Calculated properties

DFT-r2SCAN gives ScRuRhGa (Pmmm) a ⟨q_Bader⟩(Sc) of 1.54 e, a ⟨q_Bader⟩(Ru) of -0.87 e, a ⟨q_Bader⟩(Rh) of -0.96 e and a ⟨q_Bader⟩(Ga) of 0.28 e.
DFT-r2SCAN gives TiNiP (P21/m) a ⟨q_Bader⟩(Ti) of 1.43 e, a ⟨q_Bader⟩(Ni) of -0.17 e and a ⟨q_Bader⟩(P) of -1.26 e.
DFT-r2SCAN predicts that Ba2Sr(PO4)2 (R-3m) has an electron DOS effective mass of 3.2 m_e, a Nc at 300 K of 1.4e+20 cm^-3, a gap to the next-higher conduction band of 0.03 eV, a hole effective mass mh* of 3.0 m_e, a hole DOS effective mass of 5.0 m_e and an effective DOS Nv (T = 300 K) of 2.8e+20 cm^-3.
r2SCAN with HSE06 band edges gives a Zn antisite on the K site in K2Zn(H2P2O7)2·2H2O (P-1) a number of unpaired electrons (q = +1) of 0.00, a number of unpaired electrons (q = 0) of 1 and a number of unpaired electrons (q = -1) of 0.00.
r2SCAN+rVV10 with HSE06 band edges gives orthorhombic MoO3 (100) with a tetragonal Ni2B (110) overlayer (remark: this method failed a lab check: a barrier's change between two metals on one substrate) an electron Schottky barrier of 0.261 eV and a hole Schottky barrier of 2.94 eV.
HSE06 with r2SCAN's spin-orbit shift predicts that TeO2 on HfS2 has a theoretical energy gap of HfS2 of 2.01 eV and a theoretical energy gap of TeO2 of 3.67 eV.
DFT-r2SCAN predicts that Ho2Pt (Pnma) has a ⟨q_Bader⟩(Ho) of 1.37 e and a ⟨q_Bader⟩(Pt) of -2.74 e.
DFT-r2SCAN gives LaRhAs (P63/mmc) a bare Drude plasma energy of 4.24 eV, a minimum unscreened ħω_p over polarizations of 2.47 eV, a ħω of the lowest plasmon of 13.67 eV, a localized surface plasmon resonance quality factor −ε1/ε2 at 633 nm of 0.03, a solar absorptance at zero transmittance of 47 % and a light transmittance τv of a 10 nm layer of 43 %.
DFT-r2SCAN gives RbPd2F5 (Imma) an energy above the hull (EAH) of 4 meV per atom, a cohesive energy of the solid of 3.53 eV atom⁻¹ and a theoretical density of 5.03 g/cm^3.
DFT-r2SCAN gives MgCuP (Pnma) a shear modulus of 55.3 GPa, a Young's modulus of 140 GPa, a Poisson's ratio of 0.27, a theoretical density of 4.48 g/cm^3, a bulk modulus of 101 GPa and a universal anisotropy of 0.34.
DFT-r2SCAN gives Ba2LaF7 (P21/c) an energy above the hull (EAH) of 25 meV per atom, a cohesive energy of the solid of 5.72 eV atom⁻¹ and a theoretical density of 5.52 g/cm^3.
DFT-PBEsol gives Hf2PbC (P63/mmc) (+1.5% biaxial strain in the (0001) plane) a softest optical mode frequency at q = 0 (negative if unstable) of 45.74 cm^-1.
DFT-r2SCAN predicts that HgPbSn2Te4 (P2/m) has a V/N of 32 Å3/atom.
r2SCAN with HSE06 band edges gives La on the Mg site in MgZn7Se8 (F-43m) (growth conditions giving the lowest defect formation energy) a defect formation energy E^f for a mid-gap Fermi level of 1.64 eV.
DFT-r2SCAN gives Cd3HgSSe3 (Pm) a reciprocal of the direction-averaged inverse hole effective mass of 0.213 m_e, a largest normal-mode wavenumber at the simulation cell's Brillouin-zone center of 262.0 cm^-1 and a ΔE_mix vs. Pm Cd4SSe3 and Pm Hg4SSe3 of 7.436 meV per atom.
r2SCAN + SOC predicts that electrons in Tl2HgSnTe4 (I-42m) (remark: The undoped crystal's own electrons and holes change the coefficient by 10 μV/K or more up to 10¹⁸ per cm³ at 300 K, up to 10¹⁹ at 600 K and up to 10¹⁹ at 900 K, and the second set's often at heavier doping and lower temperature too. Those values hang on the gap, and on giving electrons and holes the same relaxation time. r2SCAN usually makes a gap too narrow. HSE06 gives these bands a gap of 0.38 eV) has a 600 K Seebeck coefficient when doped to 1e+18 carriers per cubic centimeter of -178 uV/K, a 600 K Seebeck coefficient when doped to 1e+19 carriers per cubic centimeter of -236 uV/K, a 600 K Seebeck coefficient when doped to 1e+20 carriers per cubic centimeter of -123 uV/K and a 600 K Seebeck coefficient when doped to 1e+21 carriers per cubic centimeter of -63 uV/K.
DFT-r2SCAN predicts that Zr5AgPb3 (P63/mcm) has a mean imaginary part of the interband dielectric function from 800 to 2500 nm of 27.
r2SCAN+rVV10 gives In2GeSe4(201) surface (C2/m) (terminated by Se over Se and In) a direction-averaged surface stress (tensile positive) of -0.1 N/m.
DFT-r2SCAN predicts that Cd2Ta2O7 (Fd-3m) has an average Cd vibrational frequency ωav of 98 cm^-1, an average Ta vibrational frequency ωav of 173 cm^-1 and an average O vibrational frequency ωav of 419 cm^-1.
DFT-r2SCAN gives Mg2InAl (I4/mmm) a hyperbolic window width of 0.00 eV and a mean imaginary part of the interband dielectric function from 800 to 2500 nm of 15.
evGW0@r2SCAN predicts that Ag4Ge2S4TeSe (Cm) (+2% (001) biaxial strain) has a theoretical Eg (direct) of 1.385 eV.
DFT-r2SCAN gives Ca2P2O7 (C2/m) an electronic dielectric constant of 2.64, a lattice contribution to the static dielectric constant of 4.55, a refractive index of 1.62, an optical birefringence of 0.029, a sub-gap reflectivity R of 0.057 and an αel of 12.1 Å³ per formula unit. When Ca2P2O7 (phase not stated) is measured, the refractive index is 1.585 (at 589 nm).
DFT-HSE06 gives orthorhombic SrPbO3 (Pnma) a theoretical bandgap of 1.4 eV. Measurements on it find a band gap of 1.76 eV (optical).
DFT-r2SCAN predicts that V8Ru(100) surface (I4/mmm) (terminated by 3 V over V2Ru) has an electron work function of 3.9 eV.
vdW-DF gives Mo4NiGaS8 (F-43m) (with the lattice vectors of Cr4NiGaS8) a DOS within ~0.4 eV of EF of 0.461 states/eV per atom.
DFT-HSE06 gives Ba2V2O7 (P-1) a theoretical direct band gap of 4.50 eV and a theoretical SOC-corrected band gap of 4.47 eV.
DFT-r2SCAN gives Ti4Ta2Zn3C3 (C2/c) an average QTAIM atomic volume of Ti of 9.9 Å3, an average QTAIM atomic volume of Ta of 14.8 Å3, an average QTAIM atomic volume of Zn of 20.3 Å3 and an average QTAIM atomic volume of C of 12.2 Å3.
r2SCAN + SOC predicts that Cs2PbCl2F2 (I4/mmm) has a r2SCAN gap with SOC of 2.89 eV.
DFT-PBEsol gives SrMoO4 (I41/amd) (remark: doubtful: two programs disagree under PBEsol) an effective mass of electrons of 1.16 m_e.
DFT-r2SCAN predicts that Sc6TeSe5 (C2/m) has a density of states at the Fermi level with spin-orbit coupling of 0.57 per eV per atom.
r2SCAN+rVV10 gives MgCuAs (Pnma) a theoretical density of 5.59 g/cm^3, an energy above the convex hull of competing phases of 10 meV per atom and a cohesive energy of the solid of 3.43 eV atom⁻¹.
DFT-r2SCAN gives TaTiW2 (Pmmm) ((3+3) SL) a V/N of 16 Å3/atom.